Computed values

compound, symmetry, case, method, result, experiment
Ti2Pd2AlSb, "I-42d, no. 122", -, HSE06, calculated bandgap 0.86 eV, -
B2 GdRh, -, -, PBE+D3, formation energy from the elements -0.78 eV/atom, "formation enthalpy -140 kJ/mol, or -0.75 eV per atom (by direct synthesis calorimetry)"
CsNaAs3, "Fmmm, no. 69", -, r2SCAN+rVV10, calculated bandgap 0.00 eV, -
ZnTiV(PO4)3, Cc, -, r2SCAN+U, average Bader volume of Zn 10.2 Å3; average Bader volume of Ti 6.9 Å3; average Bader volume of V 7.7 Å3; average Bader volume of P 2.8 Å3; average Bader volume of O 15.1 Å3, -
SrCuRuO6, "C2, no. 5", -, r2SCAN, energy above hull (E_hull) 117 meV per atom; cohesive energy 4.51 eV/atom; D_calc 4.81 g/cc, -
Cs2ThO3 (cesium thorate), "C2/m, no. 12", -, r2SCAN, energy above hull (E_hull) 0.0 meV per atom; cohesive energy 5.33 eV/atom; D_calc 6.75 g/cc; SOC-corrected formation energy -2.697 eV/atom, Cs2ThO3 (cubic): density 6.349 g/cm³ (theoretical (X-ray) density)
Rb2CdGeI6, "R-3, no. 148", -, r2SCAN+rVV10, energy above hull (E_hull) 48 meV per atom; cohesive energy 2.54 eV/atom; D_calc 4.66 g/cc; SOC-corrected formation energy -0.949 eV/atom, -
ScZr4N5, "I4/m, no. 87", -, r2SCAN with the coupling to phonons, "electronic heat capacity coefficient calculated with r2SCAN, after any correction for spin-orbit interaction 11.35 mJ/(mol K²)", -
Rb2LiCoH6, "P-3m1, no. 164", -, r2SCAN, EFG V_zz (H) 0.95 ×10²¹ V/m²; η_Q(H) 0.19; absolute value of the nuclear quadrupole coupling constant of hydrogen 0.066 MHz; maximum hydrogen nuclear quadrupole resonance (NQR) frequency 0.053 MHz, -
Sc4Hf3O12, "P-1, no. 2", Cu interstitial (Cu_{i}), "the study of a defect (r2SCAN, against HSE06's band edges)", "defect formation energy at mid-gap under the most favorable growth conditions 2.79 eV; copper interstitial defect formation energy relative to the pure element, with the Fermi level at midgap 2.79 eV", -
PuAl2Si2, "Imma, no. 74", -, r2SCAN, shortest Si–Si bond length 2.42 Å; NN Al–Si separation 2.65 Å; NN Pu–Si separation 2.93 Å, -
K3Al2H9, "P63/mmc, no. 194", -, r2SCAN, mean atoms-in-molecules (AIM) charge on K 0.83 e; mean atoms-in-molecules (AIM) charge on Al 2.35 e; mean atoms-in-molecules (AIM) charge on H -0.80 e, -